Calculated properties

crystal, space group, method, result, lab value
rhombohedral AgScTe₂, R3m, r2SCAN+rVV10 and r2SCAN, electron Frohlich coupling 0.655; electron polaron binding 17 meV; electron polaron mass 0.65 m_e; hole Frohlich coupling 0.445; hole polaron binding 12 meV; hole polaron mass 0.35 m_e, -
tetragonal Ag₆TaNbS₈, P-4m2, r2SCAN+rVV10, shear modulus 11.0 GPa; Young's modulus 28.9 GPa; Poisson ratio 0.32; density 4.52 g/cm³; hydrostatic bulk modulus 26.3 GPa; universal anisotropy index 2.5, -
orthorhombic Sr₅Ca₄Mg₂, Pbam, r2SCAN, energy above hull 47 meV/atom; cohesive energy 1.88 eV/atom; density 2.15 g/cm³, -
rutile-type tellurium dioxide, -, r2SCAN+rVV10, volume 14.4 Å³/atom, volume = 14.50 Å³/atom (diffraction)